DFT results

* SnSO4 (P21/m): r2SCAN volume 15 Å³/atom; vs measured: SnSO4 (Pnma): volume 13.87 Å³/atom (diffraction)
* Sb2AlP3 (I-4m2): PET-OMAD-S (machine-learned potential) lowest optical phonon at the zone centre (negative if imaginary) -36.86 cm⁻¹